First-principles data

linear response in PBEsol predicts that rock-salt ZrN [Fm-3m] has an electron-phonon coupling λ of 0.68. Measurements on it find an electron–phonon coupling constant of 0.6266 (by McMillan's formula).
linear response in r²SCAN predicts that Pd₃S [Cmcm] (spin-orbit: if heavy) has an electron-phonon coupling λ of 0.20.
linear response in r²SCAN gives Nb₄SiC₃ [P6₃/mmc] (spin-orbit: if heavy) an electron-phonon coupling λ of 0.82.
linear response in r²SCAN gives Er₅BS₄ [I4/m] an electron-phonon coupling λ of 0.32.
linear response in PBEsol predicts that TlIn₈Pb₂ [I4/mmm] has an electron-phonon coupling λ of 1.10.